HgCd$_{5}$SSe$_{5}$ (space group R3); GLLB-SC; calculated minimum direct band gap 1.138 eV
Hf4SnS3Se7 (space group P3m1), -0.8% uniaxial strain along [1-100]; HSE06+D3; calculated minimum direct band gap 1.869 eV; ΔE vs. the undeformed cell 0.654 meV atom⁻¹; uniaxial stress σ (positive in tension) -0.969 GPa
IBr$_{3}$ (space group P$\bar{1}$); r2SCANh; calculated minimum direct band gap 2.199 eV
β-tellurium monoiodide; HISS; calculated minimum direct band gap 1.871 eV; hole effective mass m$_{h}$* harmonically averaged over directions 1.056 mₑ [expt.: TeI (α, P-1): band gap = 1.3 eV (single crystal, electrical conductivity vs temperature)]
Ba2WO5 (space group Pnma), +3.6% uniaxial strain along [100]; RS-DDH; calculated minimum direct band gap 5.066 eV [expt.: unstrained Ba2WO5 (Pnma): band gap = 3.9 eV (powder, UV-vis diffuse reflectance)]
ordered CdTe$_{0.375}$Se$_{0.625}$ (space group Cm); SOGGA; calculated minimum direct band gap 0.450 eV
AsAl$_{4}$B$_{3}$N$_{8}$ (space group P3m1); GW (G₀W₀@r2SCAN); calculated minimum direct band gap 2.510 eV
Al$_{3}$InSbAs$_{3}$ (space group P3m1); MS-B86bl; calculated minimum direct band gap 0.740 eV